Computed values

r²SCAN run on V4Mo3Ru [P4/mmm, no. 123] (remark: metallic, and in good metals electrons carry most of the heat) finished: K/G = 2.47, longitudinal wave velocity = 6.61 km s⁻¹, transverse speed of sound = 3.39 km s⁻¹, Debye velocity = 3.80 km s⁻¹, TD = 469 K, κ_min = 1.3 W m⁻¹ K⁻¹
r²SCAN run on Cd4Be3Si3O12S [P-43n, no. 218] finished: elastic stiffness constant C11 = 173 GPa, elastic stiffness constant C12 = 98.3 GPa, elastic stiffness constant C44 = 49.8 GPa
r2SCAN+U run on CoPtO2 delafossite finished: directionally averaged linear thermal expansion coefficient αL at 100 K = 2.4 10⁻⁶/K, directionally averaged linear thermal expansion coefficient αL at 200 K = 4.2 10⁻⁶/K, directionally averaged linear thermal expansion coefficient αL at room temperature = 5.4 10⁻⁶/K, directionally averaged linear thermal expansion coefficient αL at 400 K = 6.2 10⁻⁶/K, directionally averaged linear thermal expansion coefficient αL at 500 K = 6.6 10⁻⁶/K, directionally averaged linear thermal expansion coefficient αL at 700 K = 7.1 10⁻⁶/K
r²SCAN run on Pt5AlSi [P4/mmm, no. 123], (113) face finished: workfunction = 5.2 eV
HSE06 run on C18H16 [C2/c, no. 15] finished: calculated VBM–CBM gap = 3.0 eV
r²SCAN run on ordered Hf0.5Zr0.5O2 [Pc, no. 7], fluorine replacing oxygen next to scandium replacing hafnium, ordered mixed crystal finished: (0/1+) CTL above the VBM = -0.12 eV, (1-/0) CTL above the VBM = 4.76 eV, (2-/1-) CTL above the VBM = 4.53 eV
LDA run on ordered Hg0.25Zn0.75Te [P3m1, no. 156] finished: directionally averaged hole effective mass (harmonic mean) = 0.163 m0
r2SCAN+rVV10 with HSE06 band edges run on SrBiO3(010)/BaSnO3(110) finished: VBO (SrBiO3 − BaSnO3) = 1.68 eV, CBO (SrBiO3 − BaSnO3) = 0.190 eV
r2SCAN+rVV10 with HSE06 band edges run on monolayer ZrSeS stacked on monolayer HfS2 finished: CBO (ZrSeS − HfS2) = -0.004 eV
GGA-PBEsol run on CaY2As2 [P4/mbm, no. 127], (100) face, 11.6 Å thin film finished: workfunction = 3.5 eV
r²SCAN run on NaLaSiO4 [Pnma, no. 62] finished: energy separation ΔE to the next valence band = 0.00 eV
r2SCAN+D3(BJ)-ATM run on Sr2RuH6 [Fm-3m, no. 225], under biaxial strain of +3% in the (001) plane (remark: without LO-TO splitting) finished: maximum zone-center phonon frequency (no LO-TO splitting) = 1778 cm-1
optB86b-vdW run on TaIrSi [Pnma], Pb substituting for Ir, 1 in 8 (remark: doubtful: it includes the strain energy of another functional's geometry) finished: substitution energy = 6.2 eV
r²SCAN run on Mg10TiSnO8(BO3)4 [C2/m, no. 12] finished: calculated fundamental gap including spin–orbit effects = 3.85 eV
r2SCAN+U run on CrTi3V2(PO4)6 [R3, no. 146] finished: formation energy from the elements = -2.7 eV atom⁻¹
GGA-PBEsol run on YLuBi2 [P4/mmm, no. 123] finished: DOS near EF (about ±0.2 eV) = 0.141 states/eV per atom, polycrystalline shear modulus in the Voigt-Reuss-Hill approximation = 34.70 GPa, VRH Young's modulus = 87.31 GPa, single-crystal elastic constant C11 = 103.7 GPa, single-crystal elastic constant C12 = 59.82 GPa, single-crystal elastic constant C13 = 16.48 GPa
r2SCAN+rVV10 run on AsTeCl [P3m1, no. 156], at a temperature of 300 K finished: κL,a = 3.6 W m⁻¹ K⁻¹, b-axis lattice thermal conductivity = 3.6 W m⁻¹ K⁻¹, phonon thermal conductivity parallel to c = 0.93 W m⁻¹ K⁻¹
HSE06 run on VPd7 [I4/mmm, no. 139] finished: lowest zone-centre optic mode frequency (negative when imaginary) = 77.96 cm-1
r²SCAN run on HfxNb1−xO2 (x = 0.875) [P2_1/c, no. 14], random alloy finished: mixing energy = 10.0 meV/atom, symmetric Margules parameter W = 0.273 eV per shared site, net spin magnetic moment per atom = 0.00 Bohr magnetons per atom, ρ_calc = 9.63 g/cm3, excess volume over the linear Vegard interpolation between end members = 0.3 %
r²SCAN run on Mg5In4 [P6_3/mcm, no. 193] finished: electron population outside the atomic regions per formula unit = 0.02
r²SCAN run on Ca3Pm3TlCSbN [P4mm, no. 99] (remark: 4f levels left out) finished: calculated VBM–CBM gap = 0.0 eV
r²SCAN run on CaHfO3 [I4/mcm, no. 140] finished: convex hull distance ΔE_hull = 64 meV/atom, cohesive energy = 6.98 eV atom⁻¹, ρ_calc = 6.84 g/cm3, ΔEf with SOC = -3.588 eV atom⁻¹; vs experimental value: CaHfO3 (Pnma): formation enthalpy -425.1 kcal/mol (298 K)
GGA-PBEsol run on V2CuSi [P4/mmm, no. 123] finished: resistivity–mean free path product in the basal plane = 8.993 10⁻¹⁶ Ω m², ν_VRH = 0.382
r²SCAN run on CoS2 [Pnma, no. 62] finished: total magnetic moment per atom = 0.0 Bohr magnetons per atom; vs experimental value: CoS2 (Pa-3): saturation moment per atom 0.28 μB (ground state)
r²SCAN run on MnRhPt6 [P4/mmm] finished: Mn-site Vzz = -0.29 ×10²¹ V/m², EFG asymmetry (Mn) = 0.00, absolute value of eQV_zz/h at the manganese nucleus = 2.32 MHz, highest pure quadrupole resonance frequency of manganese = 0.697 MHz, Rh-site Vzz = 1.87 ×10²¹ V/m², EFG asymmetry (Rh) = 0.00
r2SCAN+rVV10 run on Ba3GeS5 [Pnma, no. 62], at a temperature of 300 K finished: κL,a = 0.84 W m⁻¹ K⁻¹, b-axis lattice thermal conductivity = 0.89 W m⁻¹ K⁻¹, phonon thermal conductivity parallel to c = 0.95 W m⁻¹ K⁻¹
r2SCAN+rVV10 run on Bi4Te3(10-14) with a Mg3Sb2(0001) overlayer finished: work per unit area to separate the interface into two free surfaces = 0.87 J/m2, shortest interfacial contact distance = 2.89 Å, potential step due to the interface dipole = -1.20 eV
r2SCAN+rVV10 run on InGa3(BO3)4 [R32, no. 155] finished: formation energy from the elements = -2.4 eV atom⁻¹
optPBE-vdW run on Au7AgPdSn3 [Imm2, no. 44] finished: DOS near EF (about ±0.4 eV) = 0.289 states/eV per atom
r²SCAN run on LaCrO3 [R-3c] finished: lattice parameter along the a axis = 5.534 Å, unit-cell parameter c = 13.28 Å; vs experimental value: a = 5.53, c = 13.354 Å (diffraction)
r2SCAN+rVV10 run on Sb3AsSe6 [P2_1/m, no. 11] finished: hole mass along the b-axis = 0.26 m0, hole eff. mass (4° from a) = 0.52 m0, mh* (4° from c*) = 3.0 m0
r2SCAN+rVV10 run on C26H36MnN2O14 [P-1, no. 2] finished: onset of opposite-spin states below the top of the valence band = 1.53 eV, opposite-spin CBM relative to the overall CBM = 0.00 eV